Q: What does DFT (PBE) give for orthorhombic LuCrB$_4$ in Cmmm (no spin)?
A: The mean atomic volume is 9.4 Å3/atom.

Task: estimate the r2SCAN meta-GGA result for monoclinic CaAs$_3$ in C2/m.
Answer: mean atomic volume 23.4 Å3/atom
In the lab, CaAs3 (P-1) shows a volume of 22.86 Å³/atom (diffraction).

Task: estimate the r2SCAN meta-GGA result for tetragonal MgC$_2$ (magnesium acetylide) in P4$_2$/mnm.
Answer: mean atomic volume 12.8 Å3/atom

Q: What does DFT (PBE) give for Cs2AgAs in Cmcm?
A: The mean atomic volume is 38.4 Å3/atom.

Task: estimate the r²SCAN+U result for tetragonal FeSb$_2$O$_6$ in P4$_2$/mnm.
Answer: mean atomic volume 11.5 Å3/atom

Q: What does SCAN give for Ru (ruthenium metal) (at 4.5 GPa)?
A: The mean atomic volume is 13.2 Å3/atom.
In the lab, Ru (P63/mmc) at ambient pressure shows a volume of 13.57 Å³/atom (diffraction).

Q: What does DFT (PBE) give for hcp Ag in P63/mmc (+0.5% biaxial strain in the (0001) plane)?
A: The mean atomic volume is 18.0 Å3/atom.
When unstrained Ag (P63/mmc) is measured, the volume is 17.81 Å³/atom (diffraction).

Task: estimate the r²SCAN+rVV10 result for monoclinic FeCl$_3$ (iron(III) chloride) in C2/m.
Answer: mean atomic volume 23.1 Å3/atom
Measurements on FeCl3 (R-3) find a volume of 23.04 Å³/atom (diffraction).

Task: estimate the DFT (PBEsol) result for rhombohedral RuCo$_3$GeSi$_3$ in R3.
Answer: mean atomic volume 11.5 Å3/atom

Task: estimate the r2SCAN meta-GGA result for rhombohedral Zn$_2$InSbO$_6$ in R3.
Answer: mean atomic volume 11.3 Å3/atom

Task: estimate the DFT-LDA result for AuCu3-type YIn$_3$ (at 4 GPa).
Answer: mean atomic volume 21.9 Å3/atom
Experimentally, YIn3 (Pm-3m) at ambient pressure has a volume of 24.33 Å³/atom (diffraction).

Task: estimate the PET-OMat-S (machine-learned potential) result for B1 barium selenide.
Answer: mean atomic volume 37.4 Å3/atom
In the lab, BaSe (Fm-3m) shows a volume of 35.94 Å³/atom (diffraction).